Ba2P [Fd-3m] by r2SCAN+rVV10 -> heat of formation -1.02 eV atom⁻¹
AlB2-type MgB2 [P6/mmm] by DFT-PBE -> heat of formation -0.13 eV atom⁻¹; vs measured: formation enthalpy -55.66 kJ/mol (calorimetry)
GaCu [P3m1] by DFT-r2SCAN -> heat of formation 0.09 eV atom⁻¹
BaMgS4 [P21/c] by DFT-r2SCAN -> heat of formation -1.29 eV atom⁻¹
NiCrF6 [I4/m] by r2SCAN+U -> heat of formation -2.50 eV atom⁻¹
NaBa11Nd6Zn36 [Imm2] by DFT-r2SCAN -> heat of formation -0.28 eV atom⁻¹
InTe [R3m] by r2SCAN+rVV10 -> heat of formation -0.44 eV atom⁻¹; vs measured: InTe (I4/mcm): formation enthalpy -71.2 kJ/mol (298.15 K, direct synthesis in a calorimetric bomb)
PbCaHfZrO6 [F-43m] by WC (remark: doubtful: it includes the strain energy of another functional's geometry) -> heat of formation -3.07 eV atom⁻¹
SrCd7P [I4mm] by DFT-r2SCAN -> heat of formation -0.22 eV atom⁻¹
CoRuP [P4/nmm] by r2SCAN+rVV10 -> heat of formation -0.47 eV atom⁻¹
Pd4ZnAl3 [R3] by DFT-r2SCAN -> heat of formation -0.81 eV atom⁻¹
TiWMoNi [F-43m] by DFT-PBE -> heat of formation -0.05 eV atom⁻¹
Er2Si2O7 [C2/m] by DFT-r2SCAN -> heat of formation -3.54 eV atom⁻¹
YGaSe3 [Cmc21] by HSE06+D3 -> heat of formation -1.40 eV atom⁻¹
CsCl-type ZrOs by DFT-r2SCAN -> heat of formation -0.62 eV atom⁻¹
Mo3Al2Si4 [C2] by DFT-r2SCAN -> heat of formation -0.44 eV atom⁻¹
NaLi3GeO4 [P2_1/m] by DFT-PBE -> heat of formation -1.90 eV atom⁻¹
Sr3Ir4Sn4 [I-43m] by r2SCAN+rVV10 -> heat of formation -0.58 eV atom⁻¹
rhombohedral beta-CuSCN by r2SCANh -> heat of formation 0.12 eV atom⁻¹
LiTi2Cl6 [C2/m] by r2SCAN+U -> heat of formation -1.94 eV atom⁻¹
GdMg4Cu2Cd [Immm] by DFT-r2SCAN -> heat of formation -0.12 eV atom⁻¹
KCu6As3 [Cm] by DFT-PBEsol -> heat of formation -0.10 eV atom⁻¹
Bi7O6S2F5 [I4mm] by r2SCAN+rVV10 -> heat of formation -1.69 eV atom⁻¹
CoOsAl2 [Fm-3m] by DFT-r2SCAN -> heat of formation -0.50 eV atom⁻¹
RbNa2B3O6 [C2/c] by DFT-r2SCAN -> heat of formation -2.40 eV atom⁻¹
KNi2F6 [I-4m2] by DFT-HSE06 -> heat of formation -2.34 eV atom⁻¹
LuHf2TaO8 [Cmc2_1] by DFT-r2SCAN -> heat of formation -3.62 eV atom⁻¹
In2AlP3 [I-4m2] by DFT-PBEsol -> heat of formation -0.31 eV atom⁻¹
YPt2Sn [P6_3/mmc] by DFT-r2SCAN -> heat of formation -1.08 eV atom⁻¹
ordered GeSe0.5S0.5 [P2_1/m] by r2SCAN+D4 -> heat of formation -0.25 eV atom⁻¹
LuRh3CdIn [P3m1] by DFT-PBE -> heat of formation -0.57 eV atom⁻¹
TaNb2B6 [R-3m] by DFT-PBEsol -> heat of formation -0.77 eV atom⁻¹